## Ti3Ru4Al (No. 47)
r2SCAN results
ħω_p (intraband, unscreened): 4.23 eV
minimum principal-axis bare plasma energy ħω_p,min: 3.35 eV
first (lowest) plasmon energy: 15.18 eV
solar energy absorption of an opaque layer: 45 %
visible light transmittance of a 10 nm film: 12 %
spectral extent of optical hyperbolicity: 0.00 eV

## TiSi2 (No. 62)
r2SCAN results
ħω_p (intraband, unscreened): 2.17 eV
minimum principal-axis bare plasma energy ħω_p,min: 2.08 eV
first (lowest) plasmon energy: 18.99 eV
solar energy absorption of an opaque layer: 44 %
visible light transmittance of a 10 nm film: 18 %
spectral extent of optical hyperbolicity: 0.00 eV
expt.: TiSi2 (Fddd): plasma energy 4.2 eV (Drude fit to optical constants)

## ordered Mg0.5Zn1.5IrGe (No. 156)
r2SCAN results
ħω_p (intraband, unscreened): 5.32 eV
minimum principal-axis bare plasma energy ħω_p,min: 1.52 eV
first (lowest) plasmon energy: 17.68 eV
solar energy absorption of an opaque layer: 49 %
visible light transmittance of a 10 nm film: 33 %
spectral extent of optical hyperbolicity: 0.46 eV

## Ac2AgO4 (No. 139)
r2SCAN results
ħω_p (intraband, unscreened): 3.21 eV
minimum principal-axis bare plasma energy ħω_p,min: 0.07 eV
first (lowest) plasmon energy: 1.83 eV
onset of interband transitions: 3.27 eV
transparency window width above the plasmon energy: 1.44 eV
solar energy absorption of an opaque layer: 68 %

## MgZn2-type YbCd2
r2SCAN results
ħω_p (intraband, unscreened): 3.70 eV
minimum principal-axis bare plasma energy ħω_p,min: 3.53 eV
first (lowest) plasmon energy: 11.01 eV
−Re(ε)/Im(ε) at a wavelength of 633 nm: 0.99
solar energy absorption of an opaque layer: 28 %
visible light transmittance of a 10 nm film: 29 %

## Mg3Pt12Sb (No. 123)
r2SCAN results
ħω_p (intraband, unscreened): 4.04 eV
minimum principal-axis bare plasma energy ħω_p,min: 3.07 eV
first (lowest) plasmon energy: 19.44 eV
−Re(ε)/Im(ε) at a wavelength of 633 nm: 0.18
solar energy absorption of an opaque layer: 36 %
visible light transmittance of a 10 nm film: 16 %

## BaCuBiAs (No. 129)
r²SCAN+rVV10 results
ħω_p (intraband, unscreened): 5.52 eV
minimum principal-axis bare plasma energy ħω_p,min: 0.80 eV
first (lowest) plasmon energy: 2.38 eV
transparency window width above the plasmon energy: 0.00 eV
solar energy absorption of an opaque layer: 43 %

## ThCr2Si2-type LaIr2Si2
r2SCAN results
ħω_p (intraband, unscreened): 4.11 eV
minimum principal-axis bare plasma energy ħω_p,min: 3.32 eV
first (lowest) plasmon energy: 15.22 eV
solar energy absorption of an opaque layer: 51 %
visible light transmittance of a 10 nm film: 31 %
spectral extent of optical hyperbolicity: 0.00 eV

## YCuGa2Al (No. 119)
r2SCAN results
ħω_p (intraband, unscreened): 4.34 eV
minimum principal-axis bare plasma energy ħω_p,min: 3.24 eV
first (lowest) plasmon energy: 14.67 eV
−Re(ε)/Im(ε) at a wavelength of 633 nm: 0.06
solar energy absorption of an opaque layer: 43 %
visible light transmittance of a 10 nm film: 22 %

## Ca4PdSn8 (Pmm2)
r2SCAN results
ħω_p (intraband, unscreened): 4.34 eV
minimum principal-axis bare plasma energy ħω_p,min: 3.02 eV
first (lowest) plasmon energy: 12.76 eV
−Re(ε)/Im(ε) at a wavelength of 633 nm: 0.97
solar energy absorption of an opaque layer: 29 %
visible light transmittance of a 10 nm film: 35 %

## La6GeS5 (No. 12)
r²SCAN+rVV10 results
ħω_p (intraband, unscreened): 4.31 eV
minimum principal-axis bare plasma energy ħω_p,min: 4.18 eV
first (lowest) plasmon energy: 11.95 eV
solar energy absorption of an opaque layer: 54 %
visible light transmittance of a 10 nm film: 63 %
spectral extent of optical hyperbolicity: 0.00 eV

## Mg4NiCu3 (No. 123)
r2SCAN results
ħω_p (intraband, unscreened): 7.46 eV
minimum principal-axis bare plasma energy ħω_p,min: 7.36 eV
first (lowest) plasmon energy: 13.75 eV
−Re(ε)/Im(ε) at a wavelength of 633 nm: 0.63
solar energy absorption of an opaque layer: 22 %
visible light transmittance of a 10 nm film: 21 %

## RhPd2Cu9 (No. 123)
r2SCAN results
ħω_p (intraband, unscreened): 5.75 eV
minimum principal-axis bare plasma energy ħω_p,min: 5.66 eV
−Re(ε)/Im(ε) at a wavelength of 633 nm: 0.51
solar energy absorption of an opaque layer: 33 %
visible light transmittance of a 10 nm film: 26 %
spectral extent of optical hyperbolicity: 0.00 eV

## Ca2Rh5InB2 (No. 127)
r2SCAN results
ħω_p (intraband, unscreened): 3.58 eV
minimum principal-axis bare plasma energy ħω_p,min: 3.28 eV
first (lowest) plasmon energy: 12.74 eV
solar energy absorption of an opaque layer: 46 %
visible light transmittance of a 10 nm film: 33 %
spectral extent of optical hyperbolicity: 0.00 eV

## NbNi4In (No. 63)
r2SCAN results
ħω_p (intraband, unscreened): 3.15 eV
minimum principal-axis bare plasma energy ħω_p,min: 2.31 eV
first (lowest) plasmon energy: 14.22 eV
solar energy absorption of an opaque layer: 38 %
visible light transmittance of a 10 nm film: 12 %
spectral extent of optical hyperbolicity: 0.00 eV

## GaNb2S4 (No. 44)
r2SCAN results
ħω_p (intraband, unscreened): 2.49 eV
minimum principal-axis bare plasma energy ħω_p,min: 1.51 eV
first (lowest) plasmon energy: 19.94 eV
solar energy absorption of an opaque layer: 67 %
visible light transmittance of a 10 nm film: 42 %
spectral extent of optical hyperbolicity: 0.00 eV

## Mg2NiGa6 (C2/m)
r2SCAN results
ħω_p (intraband, unscreened): 6.50 eV
minimum principal-axis bare plasma energy ħω_p,min: 5.61 eV
first (lowest) plasmon energy: 14.25 eV
−Re(ε)/Im(ε) at a wavelength of 633 nm: 0.56
solar energy absorption of an opaque layer: 26 %
visible light transmittance of a 10 nm film: 13 %

## Sr2Au4Zn3Bi (No. 115)
r2SCAN results
ħω_p (intraband, unscreened): 4.21 eV
minimum principal-axis bare plasma energy ħω_p,min: 2.69 eV
first (lowest) plasmon energy: 9.51 eV
−Re(ε)/Im(ε) at a wavelength of 633 nm: 0.76
solar energy absorption of an opaque layer: 30 %
visible light transmittance of a 10 nm film: 27 %

## Ca2Pt4AgSb3 (No. 115)
r2SCAN results
ħω_p (intraband, unscreened): 4.40 eV
minimum principal-axis bare plasma energy ħω_p,min: 3.73 eV
first (lowest) plasmon energy: 13.21 eV
−Re(ε)/Im(ε) at a wavelength of 633 nm: 0.22
solar energy absorption of an opaque layer: 45 %
visible light transmittance of a 10 nm film: 39 %

## Sr2Pd3Sb (No. 166)
r2SCAN results
ħω_p (intraband, unscreened): 4.20 eV
minimum principal-axis bare plasma energy ħω_p,min: 3.58 eV
first (lowest) plasmon energy: 10.64 eV
−Re(ε)/Im(ε) at a wavelength of 633 nm: 0.24
solar energy absorption of an opaque layer: 41 %
visible light transmittance of a 10 nm film: 38 %

## ZrPdCu (No. 107)
r2SCAN results
ħω_p (intraband, unscreened): 4.24 eV
minimum principal-axis bare plasma energy ħω_p,min: 3.73 eV
first (lowest) plasmon energy: 11.43 eV
onset of interband transitions: 0.53 eV
solar energy absorption of an opaque layer: 53 %
visible light transmittance of a 10 nm film: 26 %

## Hf3NbO (No. 221)
r2SCAN results
ħω_p (intraband, unscreened): 4.62 eV
first (lowest) plasmon energy: 9.68 eV
−Re(ε)/Im(ε) at a wavelength of 633 nm: 0.14
solar energy absorption of an opaque layer: 40 %
visible light transmittance of a 10 nm film: 24 %
mean imaginary part of the interband dielectric function from 800 to 2500 nm: 36

## MgRh3Si7 (No. 167)
r2SCAN results
ħω_p (intraband, unscreened): 3.01 eV
minimum principal-axis bare plasma energy ħω_p,min: 2.94 eV
first (lowest) plasmon energy: 20.28 eV
solar energy absorption of an opaque layer: 51 %
visible light transmittance of a 10 nm film: 23 %
spectral extent of optical hyperbolicity: 0.00 eV

## Y4NiIn (F-43m)
r2SCAN results
ħω_p (intraband, unscreened): 1.50 eV
first (lowest) plasmon energy: 12.39 eV
solar energy absorption of an opaque layer: 45 %
visible light transmittance of a 10 nm film: 21 %
mean imaginary part of the interband dielectric function from 800 to 2500 nm: 34